compound  space group  system  functional  remark  result  expt.
Ti8IrPt7Ge8  Imm2  -  r²SCAN  -  calculated electronic band gap 0.00 eV  -
NiRuRhIr  R3m  -  r²SCAN  -  dNN(Ni–Ir) 2.58 Å; dNN(Ni–Rh) 2.60 Å; dNN(Ru–Ir) 2.65 Å  -
Fe4Ge  I4/m  -  r²SCAN  -  Drude plasma energy ħΩ_p 5.40 eV; √⟨v_F²⟩ 5.03 ×10⁵ m/s; electrical resistivity times electron MFP 10.6 ×10⁻¹⁶ Ω m²; minimum plasma energy ħω_p 5.34 eV; Drude plasma energy (maximum over directions) 5.52 eV; resistivity scaling figure of merit ρλ for the best axis 9.44 ×10⁻¹⁶ Ω m²  -
Cs2BeCl4  Pnma  -  r2SCAN+rVV10  -  mean atoms-in-molecules (AIM) basin volume for Cs 37.0 Å^3; mean atoms-in-molecules (AIM) basin volume for Be 1.8 Å^3; mean atoms-in-molecules (AIM) basin volume for Cl 33.3 Å^3  -
BaSr2AlO4F  I4/mcm  vacant Al site, Δμ at the growth limit of lowest defect ΔHf  r2SCAN with HSE06 band edges  -  ΔHf (EF = E_VBM + Eg/2) 0.47 eV  -
Li3CuFe2O6  C2/m  -  r2SCAN+U  -  E_f -1.72 eV/atom  -
Sr2CuNSe  P4/mmm  -  HSE  -  calculated electronic band gap 0.98 eV  -
ordered Zr0.5Ti0.5O2  P2/c  -  r²SCAN  -  mean atoms-in-molecules (AIM) basin volume for Zr 9.8 Å^3; mean atoms-in-molecules (AIM) basin volume for Ti 6.9 Å^3; mean atoms-in-molecules (AIM) basin volume for O 11.7 Å^3  -
Rb2LiTlTe2  Ibam  -  r2SCAN+rVV10  -  energy above the ground-state hull 46 meV/atom; cohesive energy per atom 2.75 eV/atom; ρ_calc 4.83 g/cm³; heat of formation with spin-orbit effects included -0.962 eV/atom  -
Na2ZrCl6  R-3  -  MGGAC  -  harmonic mean of the directional hole effective masses 1.638 mₑ  -
Co(VO)2(PO4)2  P21/c  -  r2SCAN+U  -  r.m.s. amplitude of vibration of phosphorus parallel to the a axis at 298 K 0.061 Å; √⟨u_b²⟩ of P at 298 K 0.060 Å; r.m.s. amplitude of thermal vibration of P along the c-axis at T = 298 K 0.068 Å; r.m.s. amplitude of vibration of oxygen parallel to the a axis at 298 K 0.091 Å; √⟨u_b²⟩ of O at 298 K 0.084 Å; r.m.s. amplitude of thermal vibration of O along the c-axis at T = 298 K 0.092 Å  -
C7H4BrNS  P21  -  r2SCAN0  -  calculated electronic band gap 4.31 eV  -
Zr4GeC3  P63/mmc  -  r²SCAN  metallic, and in good metals electrons carry most of the heat  ratio of bulk modulus to shear modulus 1.42; longitudinal wave speed cL 7.31 km s⁻¹; transverse sound velocity 4.40 km s⁻¹; Debye sound velocity vD 4.87 km s⁻¹; characteristic Debye temperature Θ 589 K; theoretical minimum κL 1.5 W m-1 K-1  -
PtGa2V2Te7  R3m  -  r2SCAN+D4  -  bulk elastic modulus 33 GPa  -
Lu3Fe2Co6Ni  R-3m  -  r²SCAN  -  ρ_calc 10.20 g/cm³; mean nearest-neighbor separation 2.527 Å; lattice parameter a 4.990 Å; unit cell dimension c 23.75 Å; mean distance between the Lu site and its first-shell neighbors 3.028 Å  -
1T-zirconium ditelluride  P-3m1  +4.5% [1-100] uniaxial strain, lateral dimensions fixed  rVV10  -  lowest ω_opt(Γ) (< 0 if imaginary) 92.63 cm⁻¹  -
HgGeTe  Pnma  -  r2SCAN+rVV10  -  ρ_calc 7.35 g/cm³; formation energy ΔEcp relative to the most competing phases 66 meV/atom; cohesive energy per atom 2.48 eV/atom; D(EF) 0.01 per eV per atom  -
Ba2Ta2O7  C2/m  -  r²SCAN  -  E_f -3.16 eV/atom  -
BaSrNi  P21/m  -  r2SCAN+rVV10  -  log-log slope of magnetic moment versus volume -0.93; modulus of hydrostatic compression 13.0 GPa  -
brownmillerite barium indate  -  uniaxial strain ∥ [100]: +2.4%  vdW-DF3-opt2  -  calculated direct band gap 0.758 eV  Ba2In2O5 (Ima2): optical gap = 2.94 eV (at an unstated temperature, by diffuse reflectance spectroscopy, on a polycrystal)
ScSi4B18C  C2/m  hole transport  r2SCAN with spin–orbit coupling  The undoped crystal's own electrons and holes change the coefficient by 10 μV/K or more up to 10¹⁸ per cm³ at 900 K, and the second set's often at heavier doping and lower temperature too. Those values hang on the gap, and on giving electrons and holes the same relaxation time. r2SCAN usually makes a gap too narrow  largest ratio of power factor to scattering time at 300 K 20 ×10¹⁰ W/(m K² s); largest ratio of power factor to scattering time at 600 K 40 ×10¹⁰ W/(m K² s); largest ratio of power factor to scattering time at 900 K 51 ×10¹⁰ W/(m K² s)  -
Cs2NaVS4  P21/m  -  r2SCAN+rVV10  -  energy above the ground-state hull 0.0 meV/atom; cohesive energy per atom 3.89 eV/atom; ρ_calc 3.23 g/cm³  -
barium metasilicate (011)  Pnma  -  r²SCAN  -  specific surface energy 0.47 J m-2  -
Zr2Pt9Ga  P4/mmm  -  r²SCAN  metallic, and in good metals electrons carry most of the heat  ratio of bulk modulus to shear modulus 2.60; longitudinal wave speed cL 4.53 km s⁻¹; transverse sound velocity 2.28 km s⁻¹; Debye sound velocity vD 2.56 km s⁻¹; characteristic Debye temperature Θ 304 K; theoretical minimum κL 0.80 W m-1 K-1  -
CuSnAsS4  Imma  mobile electrons  HSE06 with spin–orbit coupling  -  peak τ-scaled power factor σS²/τ at 300 K under the constraint abs(S) ≥ 100 μV K⁻¹ 5.1 ×10¹⁰ W/(m K² s)  -
Mg3Au2Zn2  Cmmm  -  r²SCAN  metallic, and in good metals electrons carry most of the heat  ratio of bulk modulus to shear modulus 2.44; longitudinal wave speed cL 3.90 km s⁻¹; transverse sound velocity 2.01 km s⁻¹; Debye sound velocity vD 2.25 km s⁻¹; characteristic Debye temperature Θ 259 K; theoretical minimum κL 0.66 W m-1 K-1  -
Mg2ZnSb2  P3m1  -  HSE  -  clamped-ion dielectric permittivity ε(∞) 14.2; optical index n 3.77; refractive index anisotropy (Δn) 0.146; sub-bandgap reflectance 0.337; αe 24.0 Å³ per formula unit  -
NaGeSbO5  Pna21  -  r²SCAN  -  number of electrons in occupied 5p states per Sb atom 1.1; occupied Sb 5p band center relative to the valence band maximum -4.46 eV; number of electrons in occupied 2p states per O atom 5.1; occupied O 2p band center relative to the valence band maximum -2.04 eV  -
CuZnGaSe3  Cm  Ga on the Zn site, Δμ at the growth limit of lowest defect ΔHf  r2SCAN with HSE06 band edges  -  ΔHf (EF = E_VBM + Eg/2) 0.28 eV  -
Na3Sm2TbTe6  C2/m  -  r2SCAN+rVV10  -  valence-band separation Ev1 − Ev2 0.00 eV  -
In2SiTe5  P-1  nonmagnetic calculation  r2SCAN+rVV10  -  volume 35.3 Å3/atom  -
La2RhPdB2N2  C2  -  r²SCAN  -  E_f -1.20 eV/atom  -